Calculated properties

crystal  space group  case  functional  remark  result  experiment
TaAgO₂F₂  P2₁/m, #11  -  DFT (r2SCAN)  -  vibrational entropy at 50 K 24.6 J/(mol K); vibrational entropy at 100 K 61.2 J/(mol K); vibrational entropy at 200 K 122.4 J/(mol K); vibrational entropy at 298 K 168.6 J/(mol K); vibrational entropy at 600 K 261.6 J/(mol K); vibrational entropy at 1000 K 334.8 J/(mol K)  -
Sr4Pd3Pt  Pmm2  -  DFT (r2SCAN)  -  energy above the convex hull 5 meV atom⁻¹; E_coh 3.82 eV atom⁻¹; D(E_F) 0.22 per eV per atom; γ_band 4.16 mJ/(mol K²); density 6.67 g/cm^3; formation enthalpy with spin-orbit coupling -0.656 eV atom⁻¹  -
NbPdSn  P63/mmc  -  DFT (r2SCAN)  -  energy above the convex hull 98 meV atom⁻¹; E_coh 4.89 eV atom⁻¹; D(E_F) 0.85 per eV per atom; γ_band 6.00 mJ/(mol K²); density 9.84 g/cm^3; formation enthalpy with spin-orbit coupling -0.289 eV atom⁻¹  -
Zr6MoSn  Pm-3  -  PBEsol+DMFT  -  γ_el 28.584 mJ/(mol K²)  -
amorphous silicon barium boron oxynitride (Ba/(Si+Ba+B) = 0.31, B/(Si+Ba+B) = 0.16, N/(N+O) = 0.38)  -  -  r2SCAN+rVV10  a learned potential made the glass  vibrational entropy at 300 K 2.14 k_B per atom; zero-point vibrational energy 93.7 meV atom⁻¹  -
Bi₃Sr₃Ba₂  P6₃/mcm, #193  -  r2SCAN+rVV10  -  energy above the convex hull 17 meV atom⁻¹; E_coh 3.34 eV atom⁻¹; D(E_F) 0.13 per eV per atom; γ_band 2.40 mJ/(mol K²); density 5.92 g/cm^3; formation enthalpy with spin-orbit coupling -1.084 eV atom⁻¹  -
CrCoNi2  I-4m2  -  DFT (r2SCAN)  -  energy above the convex hull 110 meV atom⁻¹; E_coh 4.28 eV atom⁻¹; D(E_F) 0.97 per eV per atom; γ_band 9.16 mJ/(mol K²); density 8.61 g/cm^3  -
Al₂Pt₆Ni  Fmmm, #69  -  DFT (r2SCAN)  -  energy above the convex hull 5 meV atom⁻¹; E_coh 5.76 eV atom⁻¹; D(E_F) 0.55 per eV per atom; γ_band 11.70 mJ/(mol K²); density 16.62 g/cm^3; formation enthalpy with spin-orbit coupling -0.632 eV atom⁻¹  -
LaYPd6  P4/mmm  -  DFT (r2SCAN)  -  energy above the convex hull 1 meV atom⁻¹; E_coh 4.93 eV atom⁻¹; D(E_F) 0.25 per eV per atom; γ_band 4.72 mJ/(mol K²); density 10.08 g/cm^3  -
RuMoNb₂  Fm3̄m, #225  -  DFT (r2SCAN)  -  minimum optical phonon frequency ω_min at the Γ point (imaginary modes negative) 194.8 1/cm; coefficient of linear expansion at 300 K averaged over the three principal axes 5.316 ppm/K; heat-capacity-weighted average of the mode Grüneisen parameters at 300 K 1.601; Cp (300 K) 94.64 J/(mol K); entropy at 298.15 K 116.44 J/(mol K)  -
Cu₆Ag₂Rh₃Ni  I4mm, #107  -  PBEsol+DMFT  -  γ_el 57.96 mJ/(mol K²)  -
amorphous Ge₀.₅Te₀.₁₇Se₀.₂₄S₀.₀₉  -  -  r2SCAN+rVV10  a learned potential made the glass  vibrational entropy at 300 K 4.86 k_B per atom; zero-point vibrational energy 26.5 meV atom⁻¹  -
Co2MgAl  I4/mmm  -  PBEsol+DMFT  -  γ_el 6.340 mJ/(mol K²)  -
Sn₂Pt₉Pd  P4/mmm, #123  -  DFT (r2SCAN)  -  energy above the convex hull 36 meV atom⁻¹; E_coh 5.39 eV atom⁻¹; D(E_F) 1.01 per eV per atom; γ_band 28.6 mJ/(mol K²); density 18.25 g/cm^3; formation enthalpy with spin-orbit coupling -0.220 eV atom⁻¹  -
Cu5Sn4 with Bi on 1 of 12 Sn sites  -  -  DFT (r2SCAN)  -  relative volume of formation -6.69 %; energy of formation ΔE_f -0.0149 eV/atom; energy relative to the lowest-energy decomposition products 0.0274 eV/atom  -
TiSi₃O₈  C2/m, #12  -  DFT (r2SCAN)  -  minimum optical phonon frequency ω_min at the Γ point (imaginary modes negative) 156.3 1/cm; coefficient of linear expansion at 300 K averaged over the three principal axes 4.139 ppm/K; heat-capacity-weighted average of the mode Grüneisen parameters at 300 K 1.189; Cp (300 K) 181.9 J/(mol K); entropy at 298.15 K 117.83 J/(mol K)  -
Fe₃Ca₂B₅  C2, #5  -  DFT (r2SCAN)  -  energy above the convex hull 130 meV atom⁻¹; E_coh 5.09 eV atom⁻¹; D(E_F) 0.22 per eV per atom; γ_band 5.1 mJ/(mol K²); density 4.15 g/cm^3  -
VTaGe  I4/mmm, #139  -  PBEsol+DMFT  -  γ_el 4.188 mJ/(mol K²)  -
orthorhombic FeS₂  -  4 GPa  PET-OMAD-S (machine-learned potential)  -  minimum optical phonon frequency ω_min at the Γ point (imaginary modes negative) 200.2 1/cm; coefficient of linear expansion at 300 K averaged over the three principal axes 6.376 ppm/K; heat-capacity-weighted average of the mode Grüneisen parameters at 300 K 1.281; Cp (300 K) 60.81 J/(mol K); entropy at 298.15 K 50.88 J/(mol K)  FeS2 (Pa-3) at ambient pressure: Grüneisen parameter = 1.47 (derived from expansion, compressibility and heat capacity); FeS2 (Pnnm) at ambient pressure: heat capacity = 62.43 J/(mol K) (298.15 K, evaluated compilation); FeS2 (marcasite, Pnnm) at ambient pressure: standard entropy = 53.9 J/(mol K) (298 K); FeS2 (pyrite, Pa-3) at ambient pressure: linear thermal expansion coefficient = 9.25 10⁻⁶/K
CaBe2N2  I4/mcm  -  PET-OMAD-S (machine-learned potential)  -  entropy at 298.15 K 67.45 J/(mol K)  -
In₄Rh₃Ru  P4/mmm, #123  -  DFT (r2SCAN)  -  energy above the convex hull 31 meV atom⁻¹; E_coh 4.43 eV atom⁻¹; D(E_F) 0.27 per eV per atom; γ_band 5.04 mJ/(mol K²); density 10.99 g/cm^3  -
stoichiometric Pt₃In  -  -  DFT (r2SCAN)  -  relative volume of formation -10.33 %; energy of formation ΔE_f -167.44 kJ/mol; energy relative to the lowest-energy decomposition products -26.92 kJ/mol; Young's modulus E 189.000 GPa; bulk elastic modulus 219.2 GPa; shear modulus of elasticity 69.7 GPa  -
Sn₃PtY₃  C2/m, #12  -  DFT (r2SCAN)  -  energy above the convex hull 27 meV atom⁻¹; E_coh 4.94 eV atom⁻¹; D(E_F) 0.53 per eV per atom; γ_band 8.82 mJ/(mol K²); density 7.71 g/cm^3; formation enthalpy with spin-orbit coupling -0.962 eV atom⁻¹  -
Mg₃Gd  Fm3̄m, #225  -  DFT (r2SCAN)  -  energy above the convex hull 17 meV atom⁻¹; E_coh 2.39 eV atom⁻¹; D(E_F) 0.36 per eV per atom; γ_band 3.40 mJ/(mol K²); density 3.88 g/cm^3  -
Co₂Ge₃  C2/c, #15  -  DFT (r2SCAN)  -  energy above the convex hull 99 meV atom⁻¹; E_coh 4.20 eV atom⁻¹; D(E_F) 0.32 per eV per atom; γ_band 3.75 mJ/(mol K²); density 7.61 g/cm^3  -
SrIrGa3  Cmcm  -  DFT (r2SCAN)  -  energy above the convex hull 22 meV atom⁻¹; E_coh 4.07 eV atom⁻¹; D(E_F) 0.44 per eV per atom; γ_band 5.25 mJ/(mol K²); density 8.12 g/cm^3; formation enthalpy with spin-orbit coupling -0.576 eV atom⁻¹  -
Al₃Co₂  P3̄m1, #164  -  PBEsol+DMFT  -  γ_el 13.695 mJ/(mol K²)  -
UCsO₃Cl  P2₁/m, #11  -  DFT (r2SCAN)  -  C_V at 50 K 49.2 J/(mol K); C_V at 100 K 83.4 J/(mol K); C_V at 200 K 113.4 J/(mol K); C_V at 298 K 126.6 J/(mol K); C_V at 600 K 142.2 J/(mol K); C_V at 1000 K 146.4 J/(mol K)  -
PtPd₄Sr₂Sb₃  P4̄m2, #115  -  DFT (r2SCAN)  -  energy above the convex hull 68 meV atom⁻¹; E_coh 4.08 eV atom⁻¹; D(E_F) 0.52 per eV per atom; γ_band 12.3 mJ/(mol K²); density 8.65 g/cm^3; formation enthalpy with spin-orbit coupling -0.738 eV atom⁻¹  -
RuPdP  F-43m  -  DFT (r2SCAN)  -  minimum optical phonon frequency ω_min at the Γ point (imaginary modes negative) 237.3 1/cm; coefficient of linear expansion at 300 K averaged over the three principal axes 8.219 ppm/K; heat-capacity-weighted average of the mode Grüneisen parameters at 300 K 2.111; Cp (300 K) 69.36 J/(mol K); entropy at 298.15 K 81.69 J/(mol K)  -
AlV₂O₆  C2/m, #12  -  PBEsol+DMFT  -  γ_el 36.387 mJ/(mol K²)  -
MnIr  P4/mmm, #123  -  PBEsol+DMFT  -  γ_el 21.04 mJ/(mol K²)  -